Computed values

Compound  Space group  Functional  Average volume per atom [Å³/atom]  expt.
W2ZnC  R-3m, No. 166  DFT-PBEsol  13  -
Sr2Cu2Zn  C2/m, No. 12  DFT-r2SCAN  25  -
PuTe  Fm-3m  r2SCAN+rVV10  31  volume = 29.09 Å³/atom (diffraction)
CdAt3  C2, No. 5  r2SCAN+rVV10  44  -